Computed values

We ran the study of a defect (r2SCAN, against HSE06's band edges, with one trapped carrier's self-interaction removed) on As on S's site in Cd4ZnS5 (R3m) and found that its ΔE_f of the defect at midgap under optimal growth conditions for its formation is 0.89 eV.
When Ruddlesden-Popper BaLa2Fe2O7 is calculated with r2SCAN+U and HSE06, the highest infrared-active longitudinal optical mode frequency is 655 cm⁻¹.
When KHCl2 (I4/mcm, tetragonal) is calculated with SevenNet-0 (machine-learned potential), the Hill shear modulus is 6.88 GPa, the Young's modulus (Voigt–Reuss–Hill average) is 17.62 GPa, the elastic constant C11 is 30.21 GPa, the elastic constant C12 is 19.25 GPa, the elastic constant C13 is 5.06 GPa and the elastic constant C33 is 15.11 GPa.
When InCuSSe (C2/m, monoclinic) is calculated with r2SCAN, the calculated E_g is 0.23 eV. Experiment gives InCuSSe (alloy, I-42d) a band gap of 1.2 eV.
We ran r2SCAN on Ba2PtAl2 intermetallic (R-3m, rhombohedral) and found that its calculated E_g is 0.00 eV.
We ran HSE06 on B2 CoGa (Pm-3m) (at 9 GPa) and found that its V/N is 11.0 Å3/atom. Measurements on CoGa (Pm-3m) at ambient pressure find a volume of 11.92 Å³/atom (diffraction).
We ran HSE06+SOC on holes in CaTi(PO4)2 (C2/m, monoclinic) and found that its S (300 K, doping 1e+18 cm⁻³) is 725 μV/K, its S (300 K, doping 1e+19 cm⁻³) is 526 μV/K, its S (300 K, doping 1e+20 cm⁻³) is 328 μV/K and its S (300 K, doping 1e+21 cm⁻³) is 135 μV/K.
When holes in orthorhombic BiVO4 is calculated with r2SCAN+SOC, the S (600 K, doping 1e+18 cm⁻³) is 726 μV/K, the S (600 K, doping 1e+19 cm⁻³) is 528 μV/K, the S (600 K, doping 1e+20 cm⁻³) is 333 μV/K and the S (600 K, doping 1e+21 cm⁻³) is 153 μV/K.
We ran HSE06 on a sulfur self-interstitial in bismuth indium sulfide (BiInS3) (Pnma, orthorhombic) (remark: further charges may be stable) and found that its (4+/2+) transition level above the valence band is 0.59 eV, its (4+/2+) transition level below the conduction band is 1.59 eV, its (2+/0) transition level above the valence band is 1.09 eV and its (2+/0) transition level below the conduction band is 1.08 eV.
We ran r2SCAN on hafnium zirconium copper antimonide (Hf3Zr3CuSb2) (P-62m, hexagonal) and found that its elastic tensor component C11 is 228 GPa, its elastic tensor component C12 is 80.3 GPa, its elastic tensor component C13 is 85.9 GPa, its elastic tensor component C33 is 172 GPa and its elastic tensor component C44 is 86.5 GPa.
We ran r2SCAN on the (021) surface of Hf3GeSi5 (Cmcm) and found that its workfunction is 4.81 eV.
We ran r2SCAN with HSE06 band edges on a chlorine dopant on an oxygen site in alpha-La2W2O9 (on the 2i (0.23, 0.82, 0.09) site) (remark: further charges may be stable) and found that its no. of unpaired e⁻ (charge +1) is 0.00 and its no. of unpaired e⁻ (charge 0) is 1.
When Ba vacancy in BaNbSbO6 (P-31c) is calculated with r2SCAN with HSE06 band edges (remark: further charges may be stable), the ZPL (e⁻ capture at q = -1) is 2.74 eV, the reorganization energy for electron capture by the q = -1 defect is 1.49 eV, the average vibrational quantum for electron capture by a centre of charge -1 is 58 meV, the lower limit on the Huang–Rhys factor for electron capture by a center of charge -1 is 25.8, the classical electron capture barrier ΔE_b (initial charge -1) is 0.27 eV and the emission maximum assuming radiative electron capture by a center of charge -1 is 1.26 eV.
We ran r2SCAN+U on Fe3O2F5 (P2_1/c, monoclinic) and found that its V/N is 11.8 Å3/atom.
We ran r2SCAN on Ti3Ni2Ga4 (C2/m) and found that its Drude plasma frequency is 2.34 eV, its square root of the mean-square Fermi velocity is 2.43 ×10⁵ m/s, its ρλ is 24.2 ×10⁻¹⁶ Ω m², its minimum unscreened plasma frequency is 2.08 eV, its maximum plasma frequency is 2.71 eV and its best-axis ρλ is 18.2 ×10⁻¹⁶ Ω m².
We ran r2SCAN+rVV10 on bismuth scandium sulfide (BiScS3) (R3c, rhombohedral) and found that its lowest optical phonon frequency ω_opt(Γ) is 53 cm⁻¹, its highest optical phonon frequency for q → 0 including the nonanalytic term is 362 cm⁻¹ and its average frequency of the IR-active modes is 86 cm⁻¹.
We ran r2SCAN+rVV10 with HSE06 band edges on tetragonal ZnSiAs2(100)/orthorhombic CaTiO3(010) and found that its VBO (ZnSiAs2 relative to CaTiO3) is 3.15 eV and its CBO (ZnSiAs2 relative to CaTiO3) is 0.91 eV.
We ran HISS+SOC on La5ScRh2Zn4 intermetallic (I4mm, tetragonal) and found that its average DOS within approximately ±0.4 eV of the Fermi level is 0.646 states/eV per atom.
We ran r2SCAN+rVV10 on nickel gallium selenide (Ni5GaSe2) (I4/mmm, tetragonal) and found that its average DOS within approximately ±0.2 eV of the Fermi level is 0.508 states/eV per atom.
When In3AsSe3 (Pmn2_1, orthorhombic) is calculated with HSE06+SOC, the thermopower of the undoped material at 600 K assuming DOS-proportional scattering is -825 μV/K and the thermopower of the undoped material at 900 K assuming DOS-proportional scattering is -543 μV/K.
When strontium copper gold silicide (Sr2CuAu6Si) (R-3m, rhombohedral) is calculated with r2SCAN, the Drude plasma frequency is 4.80 eV, the square root of the mean-square Fermi velocity is 7.51 ×10⁵ m/s, the ρλ is 16.7 ×10⁻¹⁶ Ω m², the minimum unscreened plasma frequency is 3.71 eV, the maximum plasma frequency is 5.26 eV and the best-axis ρλ is 14.3 ×10⁻¹⁶ Ω m².
We ran HSE06 on SnPtS2Te2 (Imm2, orthorhombic) (uniaxial ε_[010] = +2%, ε_⊥ = 0) (remark: doubtful) and found that its calculated smallest direct gap is 0.285 eV.
When calcium copper iridium oxide (CaCu3Ir4O12) (Im-3, cubic) is calculated with r2SCAN, the ε′(633 nm) is 5.7.
We ran HSE06 on ordered Mg0.8Cd0.2Te (R3m, rhombohedral) and found that its length of lattice vector a is 4.584 Å, its unit cell dimension c is 56.06 Å, its calculated density is 4.139 g/cm³, its average nearest-neighbour interatomic distance is 2.800 Å and its shortest interatomic contact is 2.794 Å.